Ti3P-type Nb<sub>3</sub>Si | PBEsol+DMFT at 600 K with a fixed double counting | smaller of the magnetic-ion shares of the valence and conduction band edge states in DMFT, taken as 0 when no gap exists or a wide band sets it: 0.00 %
Cu6CmO8Cl (space group Fm-3m) | r2SCAN meta-GGA | Cu–O nearest-neighbor distance: 1.92 angstrom | minimum Cm–O interatomic distance: 2.33 angstrom | Cu–Cl nearest-neighbor distance: 3.27 angstrom
Sc<sub>3</sub>Rh<sub>2</sub>Ir (space group P-3m1, trigonal) | r2SCAN meta-GGA | L*: 75 | color coordinate a*: 8 | color parameter b*: 21 | C* value in CIELAB color space: 23
Pd<sub>2</sub>Ag<sub>2</sub>Zn (space group I4/mmm, tetragonal) | r2SCAN meta-GGA | L*: 82 | color coordinate a*: -3 | color parameter b*: 6 | C* value in CIELAB color space: 6
CuBSe2 (space group C2/m), electrons | r2SCAN + spin-orbit coupling (remark: The undoped crystal's own electrons and holes change the coefficient by 10 μV/K or more up to 10²¹ per cm³ at 300 K, up to 10²¹ at 600 K and up to 10²¹ at 900 K, and the second set's often at heavier doping and lower temperature too. Those values, of which some even have their sign reversed, hang on the overlap, and on giving electrons and holes the same relaxation time. r2SCAN can close a real gap) | peak relaxation-time-normalized power factor at 300 K: 0.84 ×10¹⁰ W/(m K² s) | peak relaxation-time-normalized power factor at 600 K: 2.2 ×10¹⁰ W/(m K² s) | peak relaxation-time-normalized power factor at 900 K: 1.6 ×10¹⁰ W/(m K² s)
Ta<sub>3</sub>Nb<sub>3</sub>V<sub>2</sub>Ir<sub>8</sub>Ge<sub>8</sub> (space group P-4, tetragonal) | r2SCAN with the gap of HSE06, with independent particles | film extinction coefficient at 365 nm: 2.46 | n<sub>film</sub>(365 nm): 4.06
SrGdNiO<sub>4</sub> (space group I4mm, tetragonal) | PBEsol+DMFT at 600 K, paramagnetic | DFT+DMFT mass enhancement factor: 2.40 | Sommerfeld constant per formula unit calculated within DMFT: 7.7 mJ/(mol K²) | largest DMFT instantaneous local moment m<sub>inst</sub> along the spin quantisation axis: 1.35 μ_B | maximum persistent local moment μ<sub>loc</sub> (one Cartesian component, paramagnetic DMFT): 0.55 μ_B | PM-phase electronic gap within DMFT: 0.0 eV
CsAg2Br3 (space group Immm) | HSE06 hybrid DFT | computed band gap: 2.7 eV
Cr(SO<sub>4</sub>)F (space group P-1, triclinic), temperature: 600 K | r2SCAN+U | lattice thermal conductivity κ<sub>L</sub>: 2.7 W/(m K) | lattice contribution to thermal conductivity in the isotopically pure limit: 2.7 W/(m K) | lattice thermal conductivity including grain-boundary scattering (100 nm grains): 2.4 W/(m K) | lattice thermal diffusivity: 0.90 mm²/s | C<sub>V</sub>: 3.05 MJ/(m³ K) | heat-capacity-weighted anharmonic linewidth (% of frequency): 4.3
PbSn<sub>2</sub>Se<sub>2</sub>Te (space group Cmc2<sub>1</sub>, orthorhombic) | BEEF-vdW (remark: doubtful: it includes the strain energy of another functional's geometry) | formation energy: -0.4 eV/atom
BaBe2Si2O7 (space group Pmn21) | r2SCAN meta-GGA | rms displacement of Ba along the a axis at 298 K: 0.102 angstrom | root-mean-square displacement of barium atoms along b at 298 K: 0.090 angstrom | u<sub>rms</sub>,∥c(Ba, 298 K): 0.083 angstrom | rms displacement of Be along the a axis at 298 K: 0.073 angstrom | root-mean-square displacement of beryllium atoms along b at 298 K: 0.075 angstrom | u<sub>rms</sub>,∥c(Be, 298 K): 0.073 angstrom
In5S8 (space group F-43m) | r2SCAN meta-GGA | ω<sub>p</sub>: 1.01 eV | v<sub>F</sub>,rms: 1.30 ×10⁵ m/s | ρλ: 68.8 ×10⁻¹⁶ Ω m² | spin polarization of the current: -100 %
MgTiSn(PO4)3 (space group R3c) | r2SCAN+U | zz component of the Mg electric-field-gradient tensor in its principal axis system: -0.85 ×10²¹ V/m² | asymmetry parameter of the electric field gradient at Mg: 0.00 | magnitude of C<sub>Q</sub>(Mg): 4.09 MHz | highest zero-field quadrupole resonance frequency of the Mg nuclei: 1.23 MHz | zz component of the Ti electric-field-gradient tensor in its principal axis system: -9.21 ×10²¹ V/m² | asymmetry parameter of the electric field gradient at Ti: 0.00
Nb<sub>2</sub>W<sub>2</sub>S<sub>7</sub>Se (space group P3m1, trigonal), +1.8% [1-100]/[0001] shear strain | GFN1-xTB (tight binding) | electronic density of states near the Fermi level (within about 0.4 eV): 0.551 states/eV per atom
ordered Cs<sub>0.8</sub>K<sub>0.2</sub>F (space group I4/m, tetragonal) | r2SCAN meta-GGA | mean Bader charge on cesium atoms: 0.89 e | mean Bader charge on potassium atoms: 0.88 e | mean Bader charge on fluorine atoms: -0.89 e
Al<sub>3</sub>BP<sub>4</sub> (space group P-4m2, tetragonal) | PET-OMAD-S (machine-learned potential) (remark: without LO-TO splitting) | ω<sub>max</sub>(Γ): 626 1/cm
KLa<sub>2</sub>S<sub>3</sub> (space group P6<sub>3</sub>/mmc, hexagonal) | HSE06 hybrid DFT | computed band gap: 0.0 eV
orthorhombic TiGe<sub>2</sub> (111) on Ruddlesden-Popper Ba<sub>2</sub>ZrS<sub>4</sub> (001) | r2SCAN+rVV10 | shortest interatomic distance across the interface: 2.33 angstrom | interfacial dipole: 1.51 eV
La<sub>3</sub>VN<sub>5</sub> (space group I4/mcm, tetragonal) | HSE06 hybrid DFT | magnitude of the largest N magnetic moment within atomic spheres: 0.64 μ_B
Tl<sub>3</sub>CuNb<sub>2</sub>Se<sub>12</sub> (space group P2<sub>1</sub>/c, monoclinic) | B3LYP (remark: it relaxed far from the starting structure) | formation energy: -0.6 eV/atom
ordered CsI<sub>0.5</sub>Br<sub>0.5</sub> (space group R-3m, rhombohedral) | r2SCAN+rVV10 | average Bader volume of Cs: 41.7 Å³ | average Bader volume of I: 63.2 Å³ | average Bader volume of Br: 49.4 Å³
Sr<sub>2</sub>OTe (space group P4/nmm, tetragonal), p-type conduction | r2SCAN + spin-orbit coupling | Seebeck coefficient at 900 K and a carrier concentration of 1e+18 cm⁻³: 701 μV/K | Seebeck coefficient at 900 K and a carrier concentration of 1e+19 cm⁻³: 503 μV/K | Seebeck coefficient at 900 K and a carrier concentration of 1e+20 cm⁻³: 308 μV/K | Seebeck coefficient at 900 K and a carrier concentration of 1e+21 cm⁻³: 136 μV/K
Ta<sub>2</sub>AlCo<sub>5</sub> (space group C222, orthorhombic), uniaxial strain ∥ [100]: +2.4% | EAM (force field) | lowest zone-center optical phonon frequency (negative if imaginary): 62.33 1/cm
In<sub>4</sub>AlP<sub>3</sub>Sb<sub>2</sub> (space group I-4m2, tetragonal) | MACE-MPA-0 (machine-learned potential) | formation energy: -0.2 eV/atom
beta-PbO (space group Pbcm), at 1 GPa | HSE06+D3 | a-axis length: 5.878 angstrom | cell parameter along the b axis: 5.543 angstrom | unit-cell edge length c: 4.690 angstrom | crystal density: 9.700 g/cc | ⟨d<sub>NN</sub>⟩: 2.218 angstrom | shortest bond length from Pb to its first coordination sphere: 2.218 angstrom [experiment: PbO (Pbcm): a = 5.893, b = 5.49, c = 4.753 Å (diffraction, on the paper's own axes); PbO (massicot, β, Pbcm) at ambient pressure: density 9520 kg/m³]
SrInRhO<sub>4</sub> (space group P2<sub>1</sub>/m, monoclinic) | r2SCAN meta-GGA | formation energy: -1.9 eV/atom
RuP<sub>3</sub> (space group P-1, triclinic), mobile electrons | r2SCAN + spin-orbit coupling (remark: The undoped crystal's own electrons and holes change the coefficient by 10 μV/K or more up to 10¹⁸ per cm³ at 900 K, and the second set's often at heavier doping and lower temperature too. Those values hang on the gap, and on giving electrons and holes the same relaxation time. r2SCAN usually makes a gap too narrow. HSE06 gives these bands a gap of 1.91 eV) | peak relaxation-time-normalized power factor at 300 K: 9.1 ×10¹⁰ W/(m K² s) | peak relaxation-time-normalized power factor at 600 K: 22 ×10¹⁰ W/(m K² s) | peak relaxation-time-normalized power factor at 900 K: 28 ×10¹⁰ W/(m K² s)
titanium dioxide (TiO<sub>2</sub>) (space group Ibam, orthorhombic) | r2SCAN meta-GGA | static relative permittivity: 8 [experiment: TiO2 (phase not stated): static permittivity 100 (same at 1 MHz)]
Cd<sub>2</sub>Sn<sub>2</sub>Sb<sub>3</sub>P (space group C2, monoclinic) | Boltzmann equation in r2SCAN+rVV10 (remark: without scattering by electrons) | κ<sub>L</sub>,max/κ<sub>L</sub>,min at 300 K (r2SCAN, BTE): 1.04 | lowest directional κ<sub>L</sub> at 300 K (r2SCAN, phonon BTE): 4.32 W/(m K) | isotropically averaged lattice contribution to the thermal conductivity at 300 K (vdW-corrected r2SCAN): 4.39 W/(m K)
Pd<sub>8</sub>Al<sub>2</sub>S (space group C2/m, monoclinic) | r2SCAN meta-GGA | Pd–S nearest-neighbor distance: 2.38 angstrom | Pd–Al nearest-neighbor distance: 2.44 angstrom
C12H18Cl3NO2Si2Ti (space group P-1) | r2SCAN+rVV10 shifted to the HSE06 gap | E<sub>onset</sub> (direct absorption, α = 1/μm): 3.10 eV | computed onset–gap separation (E<sub>onset</sub> − E<sub>gap</sub>): 0.10 eV | E<sub>onset</sub> (direct absorption, α = 10/μm): 4.15 eV | direct-transition absorption coefficient α(589 nm): 0.00 per μm | ideal solar cell efficiency for a 0.5 μm thick absorber with direct absorption only: 2.7 %
luzonite-type Ga<sub>0.75</sub>Al<sub>0.25</sub>As, missing As atom (VAs) | HSE06 hybrid DFT (remark: further charges may be stable) | (+3/+1) thermodynamic transition level above the valence band edge: 0.21 eV | (+3/+1) thermodynamic transition level below the conduction band edge: 1.45 eV | (+1/-1) thermodynamic transition level above the valence band edge: 0.90 eV | (+1/-1) thermodynamic transition level below the conduction band edge: 0.76 eV | (-1/-3) thermodynamic transition level above the valence band edge: 1.51 eV | (-1/-3) thermodynamic transition level below the conduction band edge: 0.15 eV